- Ba4Sn3O10 [I4/mmm]: DFT-r2SCAN average linear thermal expansion coefficient at room temperature 9.4 ppm/K, average linear CTE (300–1000 K) 10.6 ppm/K, fully quasi-harmonic thermal expansion coefficient at room temperature 9.9 ppm/K, mean Gruneisen coefficient γ(300 K) 1.59, isochoric temperature derivative of pressure at room temperature 3.7 MPa/K, relative volume increase due to zero-point motion 0.66 % of volume
- magnesia (MgO) [Fm-3m]: DFT-r2SCAN average linear thermal expansion coefficient at room temperature 10.7 ppm/K, average linear CTE (300–1000 K) 13.0 ppm/K, fully quasi-harmonic thermal expansion coefficient at room temperature 11.2 ppm/K, mean Gruneisen coefficient γ(300 K) 1.58, isochoric temperature derivative of pressure at room temperature 5.2 MPa/K, relative volume increase due to zero-point motion 1.17 % of volume [expt.: linear thermal expansion coefficient 13.5 10⁻⁶/K (mean value), Grüneisen parameter 1.55]
- kesterite CZGS: DFT-r2SCAN average linear thermal expansion coefficient at room temperature 10.0 ppm/K, average linear CTE (300–1000 K) 11.0 ppm/K, fully quasi-harmonic thermal expansion coefficient at room temperature 10.5 ppm/K, mean Gruneisen coefficient γ(300 K) 1.21, isochoric temperature derivative of pressure at room temperature 2.4 MPa/K, relative volume increase due to zero-point motion 0.62 % of volume
- yttrium oxyfluoride (YOF) [P2_1/c]: DFT-r2SCAN average linear thermal expansion coefficient at room temperature 6.9 ppm/K, average linear CTE (300–1000 K) 8.1 ppm/K, fully quasi-harmonic thermal expansion coefficient at room temperature 7.1 ppm/K, mean Gruneisen coefficient γ(300 K) 1.08, isochoric temperature derivative of pressure at room temperature 2.6 MPa/K, relative volume increase due to zero-point motion 0.66 % of volume
- cadmium selenide (CdSe) [R3m]: r2SCAN+rVV10 average linear thermal expansion coefficient at room temperature 2.7 ppm/K, average linear CTE (300–1000 K) 3.0 ppm/K, fully quasi-harmonic thermal expansion coefficient at room temperature 2.8 ppm/K, mean Gruneisen coefficient γ(300 K) 0.31, isochoric temperature derivative of pressure at room temperature 0.43 MPa/K, relative volume increase due to zero-point motion 0.29 % of volume [expt.: CdSe (P63mc): linear thermal expansion coefficient 3.8 10⁻⁶/K (300 K)]
- BaRh2B2 [I4/mmm]: DFT-r2SCAN average linear thermal expansion coefficient at room temperature 8.8 ppm/K, average linear CTE (300–1000 K) 9.7 ppm/K, fully quasi-harmonic thermal expansion coefficient at room temperature 9.2 ppm/K, mean Gruneisen coefficient γ(300 K) 1.20, isochoric temperature derivative of pressure at room temperature 2.4 MPa/K, relative volume increase due to zero-point motion 0.48 % of volume
- 1T-zirconium ditelluride: r2SCAN+rVV10 average linear thermal expansion coefficient at room temperature 15.7 ppm/K, fully quasi-harmonic thermal expansion coefficient at room temperature 17.7 ppm/K, electronic contribution to the CTE -0.3 ppm/K, mean Gruneisen coefficient γ(300 K) 0.90, isochoric temperature derivative of pressure at room temperature 1.2 MPa/K, relative volume increase due to zero-point motion 0.36 % of volume
- tungsten sulfoselenide (WSeS) [P-3m1]: r2SCAN+rVV10 average linear thermal expansion coefficient at room temperature 7.2 ppm/K, average linear CTE (300–1000 K) 7.7 ppm/K, fully quasi-harmonic thermal expansion coefficient at room temperature 7.6 ppm/K, mean Gruneisen coefficient γ(300 K) 0.45, isochoric temperature derivative of pressure at room temperature 0.85 MPa/K, relative volume increase due to zero-point motion 0.31 % of volume
- dicalcium cuprate (Ca2CuO3) [Immm]: DFT-r2SCAN average linear thermal expansion coefficient at room temperature 12.6 ppm/K, fully quasi-harmonic thermal expansion coefficient at room temperature 13.3 ppm/K, mean Gruneisen coefficient γ(300 K) 1.60, isochoric temperature derivative of pressure at room temperature 4.4 MPa/K, relative volume increase due to zero-point motion 0.90 % of volume, volume V at room temperature 12.60 Å³ per atom [expt.: volume 12.56 Å³/atom (diffraction)]
- CaHg2 [P6/mmm]: DFT-r2SCAN average linear thermal expansion coefficient at room temperature 28.0 ppm/K, fully quasi-harmonic thermal expansion coefficient at room temperature 36.0 ppm/K, electronic contribution to the CTE 0.1 ppm/K, mean Gruneisen coefficient γ(300 K) 2.15, isochoric temperature derivative of pressure at room temperature 3.5 MPa/K, relative volume increase due to zero-point motion 0.51 % of volume
- iron diarsenide (FeAs2) [Pnnm]: DFT-r2SCAN average linear thermal expansion coefficient at room temperature 7.8 ppm/K, average linear CTE (300–1000 K) 8.4 ppm/K, fully quasi-harmonic thermal expansion coefficient at room temperature 8.1 ppm/K, mean Gruneisen coefficient γ(300 K) 1.38, isochoric temperature derivative of pressure at room temperature 3.4 MPa/K, relative volume increase due to zero-point motion 0.45 % of volume
- LaCu7O12 [Im-3]: DFT-r2SCAN average linear thermal expansion coefficient at room temperature 7.9 ppm/K, average linear CTE (300–1000 K) 9.7 ppm/K, fully quasi-harmonic thermal expansion coefficient at room temperature 8.2 ppm/K, mean Gruneisen coefficient γ(300 K) 1.43, isochoric temperature derivative of pressure at room temperature 4.6 MPa/K, relative volume increase due to zero-point motion 0.86 % of volume
- Ba2TaN3 [C2/c]: DFT-r2SCAN average linear thermal expansion coefficient at room temperature 10.5 ppm/K, average linear CTE (300–1000 K) 11.2 ppm/K, fully quasi-harmonic thermal expansion coefficient at room temperature 11.2 ppm/K, mean Gruneisen coefficient γ(300 K) 1.20, isochoric temperature derivative of pressure at room temperature 2.0 MPa/K, relative volume increase due to zero-point motion 0.46 % of volume
- chalcopyrite ZnSnAs2 [I-42d]: r2SCAN+rVV10 average linear thermal expansion coefficient at room temperature 6.5 ppm/K, average linear CTE (300–1000 K) 6.9 ppm/K, fully quasi-harmonic thermal expansion coefficient at room temperature 6.7 ppm/K, mean Gruneisen coefficient γ(300 K) 0.80, isochoric temperature derivative of pressure at room temperature 1.2 MPa/K, relative volume increase due to zero-point motion 0.35 % of volume
- monoclinic Cu2SiS3: DFT-r2SCAN average linear thermal expansion coefficient at room temperature 11.1 ppm/K, average linear CTE (300–1000 K) 12.2 ppm/K, fully quasi-harmonic thermal expansion coefficient at room temperature 11.7 ppm/K, mean Gruneisen coefficient γ(300 K) 1.38, isochoric temperature derivative of pressure at room temperature 2.9 MPa/K, relative volume increase due to zero-point motion 0.68 % of volume
- cubic cadmium sulphide [F-43m]: DFT-r2SCAN average linear thermal expansion coefficient at room temperature 4.0 ppm/K, average linear CTE (300–1000 K) 4.7 ppm/K, fully quasi-harmonic thermal expansion coefficient at room temperature 4.2 ppm/K, mean Gruneisen coefficient γ(300 K) 0.48, isochoric temperature derivative of pressure at room temperature 0.72 MPa/K, relative volume increase due to zero-point motion 0.42 % of volume [expt.: CdS (P63mc): Grüneisen parameter 0.61 (298 K); CdS (wurtzite, P63mc): linear thermal expansion coefficient 4 10⁻⁶/K]
- alpha-tellurium dioxide: DFT-r2SCAN average linear thermal expansion coefficient at room temperature 15.4 ppm/K, fully quasi-harmonic thermal expansion coefficient at room temperature 17.0 ppm/K, mean Gruneisen coefficient γ(300 K) 0.81, isochoric temperature derivative of pressure at room temperature 1.8 MPa/K, relative volume increase due to zero-point motion 0.64 % of volume, volume V at room temperature 15.31 Å³ per atom [expt.: linear thermal expansion coefficient 5.5 10⁻⁶/K (paratellurite, single crystal, along c, 293 K), Grüneisen parameter 0.9 (paratellurite, 298 K), volume 14.70 Å³/atom (diffraction)]
- Heusler Fe2VSi: DFT-r2SCAN average linear thermal expansion coefficient at room temperature 8.5 ppm/K, average linear CTE (300–1000 K) 9.4 ppm/K, fully quasi-harmonic thermal expansion coefficient at room temperature 8.9 ppm/K, mean Gruneisen coefficient γ(300 K) 1.56, isochoric temperature derivative of pressure at room temperature 5.1 MPa/K, relative volume increase due to zero-point motion 0.57 % of volume
- lakargiite (calcium zirconium oxide): DFT-r2SCAN average linear thermal expansion coefficient at room temperature 8.4 ppm/K, average linear CTE (300–1000 K) 9.6 ppm/K, fully quasi-harmonic thermal expansion coefficient at room temperature 8.7 ppm/K, mean Gruneisen coefficient γ(300 K) 1.56, isochoric temperature derivative of pressure at room temperature 4.0 MPa/K, relative volume increase due to zero-point motion 0.68 % of volume [expt.: linear thermal expansion coefficient 10.3 10⁻⁶/K]